Calculated properties

| crystal | symmetry | case | theory | V/N [Å³ per atom] | lab value |
|---|---|---|---|---|---|
| V2Ni9Al | P4/mmm | - | r2SCAN | 10.9 | - |
| Ba2GeAs2 | P21/c | - | r2SCAN | 31.8 | - |
| Nb3V3Rh2 | Pmm2 | - | r2SCAN | 15.3 | - |
| PtGe | C2/m | pressure: 2 GPa | PBEsol | 17.6 | PtGe (Pnma) at ambient pressure: volume 16.08 Å³/atom (diffraction) |